Simulation summary

A15 Nb3Ge (Pm-3n) (-1.5% uniaxial strain along [001]) was studied in WC, where its mean atomic volume equals 16.6 A^3/atom. As measured, unstrained Nb3Ge (Pm-3n) has a volume of 17.25 Å³/atom (diffraction).

Within r2SCAN+U, monoclinic Ti3V5O16 (No. 8) is found to have an average net Bader charge per Ti atom of 2.36 e, an average net Bader charge per V atom of 2.22 e and an average net Bader charge per O atom of -1.14 e.

tetragonal LaPd2Sn2 (No. 129) was studied in r2SCAN meta-GGA, where its real dielectric function ε1(633 nm) equals -6.5 and its imaginary part of the dielectric function at 633 nm equals 14.

monoclinic Zr4AsTe5 (No. 12) was studied in r2SCAN+rVV10, where its L* equals 70, its CIELAB a* equals 3, its b* coordinate in CIELAB colour space equals 13 and its C* (CIELAB color) equals 13.